First-principles data

Crystal  Space group  Case  Functional  Remark  Result  measured
Sr2Mg6Sn3  P-62m  -  r²SCAN  -  real part of the dielectric constant at a wavelength of 633 nm 10; ε_2 at 633 nm 22  -
HfGeTe4  Cmc21  -  r2SCAN+rVV10  without LO-TO splitting  maximum zone-center phonon frequency (no LO-TO splitting) 229 1/cm  highest zone-centre phonon 229.3 cm⁻¹ (single crystal, polarized Raman)
NbTeF2  C2/m  -  r2SCAN+rVV10  the magnetic order is undecided  net magnetization 0.04 μB per atom  -
Li4FeAsO6  C2  -  r2SCAN+U  -  E_above_hull 72 meV per atom; density 4.08 g cm⁻³  -
VIr8  I4/mmm  -  r²SCAN  -  d_NN(Ir–Ir) 2.64 Å; shortest V–Ir distance 2.67 Å  -
InGa3PBi3  P3m1  -  HSE  -  heat of formation -0.02 eV/atom  -
DyCd2  P6/mmm  -  r²SCAN  -  ε_2^inter(3 eV) 12; ε_2^inter(5 eV) 7.2  -
Ag5Au2Te4  C2/m  -  r2SCAN+rVV10  -  orbital-resolved DOS at E_F for Ag 4d (eV⁻¹ per Ag atom) 0.065; orbital-resolved DOS at E_F for Au 5d (eV⁻¹ per Au atom) 0.13; orbital-resolved DOS at E_F for Te 5s (eV⁻¹ per Te atom) 0.005; orbital-resolved DOS at E_F for Te 5p (eV⁻¹ per Te atom) 0.54  -
ordered ZnTe0.2Se0.8  I-4m2  -  r²SCAN  -  position of the strongest Raman peak 235 1/cm; strongest Raman peak area as % of total spectral area 36; absolute Raman efficiency of the dominant peak 52 ×10⁻⁹ per cm per sr; summed Raman efficiency ΣS_i (all peaks) 150 ×10⁻⁹ per cm per sr; average electronic contribution to the dielectric constant 6.75  -
CaC2-type barium peroxide  -  (100) face, thickness t = 9.4 Å  r²SCAN  -  calculated band gap 1.86 eV  -
BaAl4O7  P63/m  -  HISS  -  single-crystal elastic constant C44 93.57 GPa; highest zone-center phonon frequency of the computed cell 904.2 1/cm; Poisson's ratio (Hill) 0.263; polycrystalline longitudinal elastic wave velocity v_l 8.431 km s⁻¹; polycrystalline transverse sound velocity 4.783 km s⁻¹; θ_D^el 703.4 K  -
LaRh3Si2  Imma  (010) face, Si-terminated, with 2 Rh beneath  r²SCAN  -  WF 4.80 eV  -
Mg2InVN4  Pmn21  -  r²SCAN  signs depend on the cell's orientation  Pockels tensor component r51 -1.41 pm/V; Pockels tensor component r23 -1.12 pm/V; Pockels tensor component r13 -1.11 pm/V; Pockels tensor component r33 1.10 pm/V; Pockels tensor component r42 -1.03 pm/V  -
ScTiNiSi2  C2/m  -  r²SCAN  -  plasma frequency 2.91 eV; r.m.s. Fermi speed 3.28 ×10⁵ m/s; ρλ 20.0 ×10⁻¹⁶ Ω m²; lowest free-carrier plasma energy 2.58 eV; ħω_p (max) 3.26 eV; resistivity scaling figure of merit ρλ for the best axis 15.6 ×10⁻¹⁶ Ω m²  -
BaSiC3  P63/mmc  -  r²SCAN  -  shear modulus of elasticity 62 GPa; E-modulus 156 GPa  -
CoSi(100) on top of GdVO4(110)  -  -  r2SCAN+rVV10  -  shortest nearest-neighbour distance across the interface 1.72 Å; dipole-induced potential shift at the interface -0.15 eV  -